DFT results

Crystal  Space group  System  Functional  Volume per atom [Å³ per atom]  measured
ordered SrSe0.25S0.75  C2/m  -  r2SCAN  28.4  -
Sr2ZnSi2  C2/m  -  r2SCAN  25.4  -
YGa3N4  Pmm2  -  PBEsol  12.8  -
ordered Si1.5Sn0.5C  P3m1  4 GPa  PBEsol  14.7  -
Zr2Mo2C3  C2/m  -  r2SCAN  13.2  -
TlHfSe2  P-3m1  -  r²SCAN+rVV10  25.4  -
Mg4LaY  F-43m  -  HSE06  27.3  -
PdAu3In  Cmcm  -  r2SCAN  17.5  -
C13H13FO4S  P-1  -  r²SCAN+rVV10  9.7  -
BePO2N  Cc  -  r2SCAN  10.2  -
manganese metastannate  R-3c  -  r²SCAN+U  11.8  MnSnO3 (R-3): volume = 12.02 Å³/atom (diffraction)
Ba2PdCu  P2_1/m  -  r2SCAN  31.6  -